First-principles data

- hexagonal Ti5Si3C in P63/mcm: DFT-r2SCAN closest Ti–C contact distance 2.15 angstrom, shortest Ti–Ti bond length 2.58 angstrom, closest Ti–Si contact distance 2.60 angstrom
- orthorhombic C9H11ClCu2O10 in Cmcm: r²SCAN+rVV10 shifted to the HSE06 gap refractive index na at 589 nm 1.71, index of refraction along b at a wavelength of 589 nm 1.71, RI at 589 nm (along c) 1.47
- tetragonal MnPtO4 in I41md: r²SCAN+U shifted to the HSE06 gap long-wavelength limit of the optical refractive index n∞ 2.87, optical permittivity ε_opt 8.26, index of refraction n for 589 nm light 3.14, zero-frequency electronic birefringence Δn(0) 0.155, birefringence at 589 nm 0.202, photon energy at which the direct absorption coefficient reaches 1 μm⁻¹ 1.68 eV
- tetragonal Ag4NpO5 in I4/m: DFT-PBEsol ΔHf -1.06 eV/atom
- cubic CdSe(100)/ZnGa2O4(100) stack, coincidence cell 2: r²SCAN+rVV10 closest atomic contact across the interface 2.29 angstrom, interfacial dipole shift 0.780 eV
- monoclinic Ag2Au3Zn4 in C2/m: DFT-r2SCAN closest Au–Zn contact distance 2.64 angstrom, closest Ag–Zn contact distance 2.71 angstrom
- tetragonal Hf3Si in I4/mmm, (101) face, terminated by half a layer of Si over Hf: DFT-r2SCAN work function Φ 3.93 eV
- YGaO3 in R3c: DFT-PBEsol average volume per atom 11.2 Å3/atom
- alpha-Sr2VO4, +2% biaxial strain parallel to (001): DFT (LDA) density of states N(E) averaged over approximately EF ± 0.2 eV 0.413 states/eV per atom, near-EF spin polarization 77.45 %, maximum spin magnetic moment on a single atom 0.610 μB
- rhombohedral Ba3TiO4(O2) in R3c: G₀W₀@r²SCAN (with r²SCAN's spin-orbit coupling added) calculated minimum direct band gap (G0W0+SOC) 6.19 eV, calculated Eg,dir − Eg (G0W0+SOC) 0.00 eV
- Ni7Pd in P-6m2: DFT-r2SCAN Re(ε) at 633 nm -16, imaginary dielectric function ε2(633 nm) 21
- monoclinic Na3CaCe2S6 in C2/m: DFT-HSE06 calculated lowest direct bandgap 0.32 eV
- trigonal SrGaGe2 in P-3m1: DFT-r2SCAN average interband dielectric loss factor ε″ over the 800–2500 nm band 6.7
- cubic Tl6MnCl8 in Fm-3m: DFT-HSE06 calculated lowest direct bandgap 3.22 eV, calculated band gap including spin-orbit coupling 3.00 eV
- orthorhombic V2Ru3Pt3 in Pmmm: DFT-r2SCAN EFG tensor eigenvalue Vzz for V 0.86 ×10²¹ V/m², asymmetry parameter of the electric field gradient at V 0.76, magnitude of e²qQ/h at the V site 1.09 MHz, highest NQR transition frequency for V 0.218 MHz
- cubic YInF6 in Fm-3m: DFT-r2SCAN convex hull distance ΔE_hull 53 meV per atom, cohesion energy 5.07 eV/atom, density 3.45 g/cc
- triclinic La5C2I9 in P-1: r²SCAN+rVV10 n(La 5d) per atom summed over filled states 1.8, n(La 4f) per atom summed over filled states 0.2, occupied La 4f band centre relative to the VBM -1.93 eV, n(C 2p) per atom summed over filled states 3.0, occupied C 2p band centre relative to the VBM -2.60 eV, n(I 5p) per atom summed over filled states 5.3
- orthorhombic CsHoZnSe3 in Cmcm: r²SCAN+rVV10 Cs-projected ⟨ωph⟩ 58 1/cm, Ho-projected ⟨ωph⟩ 101 1/cm, Zn-projected ⟨ωph⟩ 144 1/cm, Se-projected ⟨ωph⟩ 141 1/cm
- P63/mmc Ti(0001) on Pnma YF3(010): r²SCAN+rVV10 (remark: this method failed a lab check: work of separation) W_sep 0.956 J m-2
- rhombohedral SrMgRhZn in R3m: DFT-r2SCAN average partial charge on strontium by Bader partitioning 1.30 e, average partial charge on magnesium by Bader partitioning 1.11 e, average partial charge on rhodium by Bader partitioning -1.98 e, average partial charge on zinc by Bader partitioning -0.43 e
- tetragonal CdZn(SCN)4 in I-4: DFT-r2SCAN convex hull distance ΔE_hull 271 meV per atom, cohesion energy 4.56 eV/atom, density 2.42 g/cc
- orthorhombic YCoC in Pmmm: DFT-r2SCAN largest atomic magnetic moment 1.35 μB, Js 0.00 T, magnitude of the spin polarization at the Fermi level 0.00 %, E(lowest non-FM order) − E(FM) -63 meV per magnetic atom
- delafossite ScCuO2 in R-3m: DFT-PBEsol average volume per atom 12.5 Å3/atom [expt.: volume = 12.75 Å³/atom (diffraction)]
- hexagonal CaRh3Si2 in P6/mmm: DFT-r2SCAN reflectance at 450 nm 52 %, reflectance at 550 nm 66 %, reflectance at 633 nm 64 %, reflectance at 650 nm 64 %